First-principles data

| Formula | Space group | Case | Theory | Result | experiment |
|---|---|---|---|---|---|
| lanthanum cobalt rhodium oxide (La2CoRhO6) | C2/m | - | HSE06 | highest Co on-site moment magnitude within atom-centered spheres 2.62 Bohr magnetons; highest Rh on-site moment magnitude within atom-centered spheres 0.62 Bohr magnetons | - |
| Bi3ScO6 | Ia-3 | - | r2SCAN | crystal density 8.09 g/cm3; E_hull (compound itself excluded from the hull) 120 meV per atom; E_coh per atom 4.58 eV per atom | - |
| Ni0.75Co2.25B | Pnma | substitutionally disordered alloy | r2SCAN | ΔE_mix 15.5 meV per atom; regular-solution interaction parameter 0.111 eV per shared site; net spin moment ms 0.88 Bohr magnetons per atom; crystal density 8.39 g/cm3; departure of the cell volume from Vegard's law (positive if larger) 0.6 % | - |
| CoLiPO4 | C2/c | at 600 kelvin | r2SCAN+U | lattice thermal conductivity κL of an individual 100 nm crystallite along the a axis 3.4 W m-1 K-1; κL ∥ b (within one 100 nm grain) 3.1 W m-1 K-1; lattice thermal conductivity along the c axis within a single 100 nm grain 3.4 W m-1 K-1 | - |
| Ag2CdSnSe2Te2 | Fmm2 | - | LDA | theoretical bandgap energy 0.00 eV | - |
| cubic HfPbO3 | Pm-3m | - | G0W0 with spin-orbit coupling | theoretical bandgap energy 3.32 eV | HfPbO3 (perovskite, Pbam): band gap 3.4 eV (optical measurement) |
| GaCdAsS | R3m | H interstitial (H_{i}) | r2SCAN with HSE06 band edges | charge-state transition level (-1/+1) referenced to the VBM 1.28 eV; charge-state transition level (-1/+1) under the CBM 0.11 eV | - |
| AgBS2 | C2/c | - | r2SCAN+rVV10 | Pugh ratio (K/G) 1.91; vl 3.86 km s⁻¹; shear wave velocity 2.14 km s⁻¹; mean sound velocity vm 2.39 km s⁻¹; Debye characteristic temperature 269 K; lower limit of lattice thermal conductivity 0.65 W m-1 K-1 | - |